First-principles data

* MnO (Pa-3, cubic), transition: Néel: r2SCAN+U fit to orders Curie-Weiss temperature from energy mapping -1004 K, magnon band width W_mag (fit to spin configurations) 72 meV, spin-wave velocity (total-energy mapping) 21.3 km s⁻¹; vs lab value: MnO (fcc, Fm-3m): Curie-Weiss temperature -610 K
* Br6Cs3Sb (Fm-3m, cubic): GGA-PBE mass per unit volume 3.43 g/cm³, E_hull (compound itself excluded from the hull) 54 meV/atom, E_coh per atom 2.65 eV/atom
* Fe2Li3O6 (Fdd2, orthorhombic): r2SCAN+U maximum on-site magnetic moment 3.26 Bohr magnetons, magnetisation μ0M 0.00 T, E(lowest non-FM order) − E(FM) -25 meV per magnetic atom
* InN2Sc (P-4m2, tetragonal), under biaxial strain of +1% in the (001) plane: GGA-PBEsol cell length a 3.529 Å, cell length c 4.761 Å, mass per unit volume 5.259 g/cm³, mean nearest-neighbour distance 2.111 Å, d_min(N–first shell) 2.092 Å, maximum distance from N to its first-shell neighbors 2.166 Å
* CaYH4 (P4/mmm): PBEsol with the coupling to phonons Sommerfeld coefficient 4.31 mJ/(mol K²)
* Hg4I (P6/mmm, hexagonal): r2SCAN+rVV10 heat of formation 0.0 eV/atom
* Al2InN3 (P3m1, trigonal), under biaxial strain of -1.5% in the (0001) plane: HSE theoretical band gap 2.3 eV
* Na (Im-3m), at 6 GPa: revTPSS density of electronic states g(E) within roughly 0.2 eV on either side of the Fermi level 0.374 states/eV per atom, average electron speed at the Fermi level 11.51 10⁵ m/s
* AlCu2O4Rh (P2/m, monoclinic): r²SCAN heat of formation -1.5 eV/atom
* CuGa3InTl (P4/nmm, tetragonal): anisotropic Eliashberg theory in r2SCAN Tc (anisotropic Eliashberg, r2SCAN) 3.0 K
* zinc-blende AlP (F-43m), +1% biaxial strain in the (001) plane: GGA-PBEsol theoretical minimum direct energy gap 2.989 eV; vs lab value: unstrained AlP (cubic, F-43m): smallest direct gap 3.6 eV (4.2 K, at Γ point)
* MgZr (Pm-3m, cubic): a learned potential, harmonic, on a structure that the potential relaxed and DFT didn't wavenumber of the lowest-lying q = 0 optical phonon computed with an ML potential (negative for an unstable mode) 268 1/cm, highest zone-centre mode wavenumber from an ML force field neglecting LO/TO splitting 268 1/cm, lowest phonon frequency at cell-doubling wavevectors from a machine-learning potential (negative if imaginary) 80 1/cm, MLIP minimum phonon frequency ω_min (negative if imaginary, otherwise 0) 0 1/cm, phonon ω_max (MLIP) 287 1/cm, ⟨ωph⟩ (ML potential) 186 1/cm
* Cs4LuSc3O8 (P1): G₀W₀@r2SCAN smallest direct quasiparticle gap from G0W0 on top of r2SCAN 5.73 eV, direct QP gap minus fundamental QP gap (G_0W_0 from r2SCAN) 0.00 eV
* LuIrS (F-43m): vdW-DF3-opt2 cell volume per atom 19 A^3/atom
* As2ClO4Y (P2/c, monoclinic): r2SCAN+D4 heat of formation -2.2 eV/atom
* BiNaO6SnTi (R3, rhombohedral): GGA-PBEsol polycrystalline transverse sound velocity 3.186 km s⁻¹, Debye temperature derived from elastic moduli 459.4 K
* TlSe-type InKS2 (I4/mcm, tetragonal): HSE theoretical band gap 3.3 eV
* GdH6Ir (F-43m, cubic), element: H: harmonic phonons (r2SCAN, with PBEsol's Born charges) r2SCAN-calculated lowest optical vibrational frequency at Γ (minus sign for imaginary modes) 134 1/cm, highest optical phonon frequency at the Gamma point calculated with r2SCAN without LO/TO splitting 2097 1/cm, lowest phonon frequency at cell-doubling wave vectors from r2SCAN (negative values denote imaginary modes) 50 1/cm, frequency of the leading phonon instability in r²SCAN (negative, 0 if no mode is unstable) 0 1/cm, maximum phonon frequency (r2SCAN) 2097 1/cm, mode-averaged phonon frequency ω_avg from the r2SCAN meta-GGA 903 1/cm
* CrMn2O6Sb (R3, rhombohedral): GGA-PBE cell volume per atom 12 A^3/atom; vs lab value: CrMn2O6Sb (P21/c): volume 10.63 Å³/atom (300 K, diffraction)
* rock-salt SSc, uniaxial strain ε = +1.5% along [110]: r²SCAN resistivity ρ at 300 K 36 μΩ cm; vs lab value: unstrained SSc (Fm-3m): resistivity 20 μΩ cm (300 K)
* CuLiS3Zr (Cmc2_1, orthorhombic), gap: HSE06, wavelength: 589, thickness: 500: an independent-particle absorption spectrum (r2SCAN+rVV10, shifted to HSE06's gap) theoretical absorption onset offset E_onset − Eg 0.03 eV, spread in the absorption edge across light polarizations 0.84 eV, absorption coefficient at 589 nm 4.23 per μm, photovoltaic efficiency limit for an absorber thickness of 500 nm 31.2 %, refractive index at 589 nm 3.17, double refraction for 589 nm light 0.560
* In3Pt2 (P-3m1, trigonal), (01-11) slab: GGA-PBE workfunction 4.2 eV
* C3Ta2Zr (C2/c, monoclinic): LDA heat of formation -0.8 eV/atom
* CsFeSnF6 (F-43m): r2SCAN+U net magnetic moment μ 0.0 Bohr magnetons per atom
* zinc-blende BP (F-43m), at 20 GPa: GGA-PBE cell volume per atom 11 A^3/atom; vs lab value: BP (F-43m) at ambient pressure: volume 11.68 Å³/atom (diffraction)
* ClIn3Se3 (P3m1, trigonal): HSE06 with spin-orbit coupling Eg^dir − Eg (HSE06+SOC) 0.26 eV, ΔE_valley (VBM, HSE06) 40 meV
* beta-Zr (Im-3m, cubic): r²SCAN cell volume per atom 23 A^3/atom; vs lab value: volume 23.72 Å³/atom (diffraction)
* BaMgS2 (R-3m, rhombohedral): MACE-MPA-0 (machine-learned potential) B0 53 GPa
* AlAsInP (R3m, rhombohedral): PET-OMat-S (machine-learned potential) lowest zone-center optical phonon frequency (negative if imaginary) 67.07 1/cm
* BFeMnO4 (Pnma, orthorhombic): r²SCAN mass per unit volume 4.59 g/cm³, E_hull (compound itself excluded from the hull) 27 meV/atom, E_coh per atom 5.72 eV/atom, total DOS at the Fermi energy 0.10 per eV per atom
* GaN3ScY (P3m1, trigonal): PBEsol on HSE06 bands+SOC electron mobility (directional average, 300 K) 306.1 cm2/V·s, electron mobility in the ab plane at 300 K 304.3 cm2/V·s, 300 K electron mobility along the crystallographic c-axis 309.9 cm2/V·s, direction-averaged hole drift mobility at 300 K 148.4 cm2/V·s, μh (⊥ c, 300 K) 64.84 cm2/V·s, c-axis hole mobility at 300 K 315.6 cm2/V·s
* η-MgZn2: r²SCAN net magnetic moment μ 0.0 Bohr magnetons per atom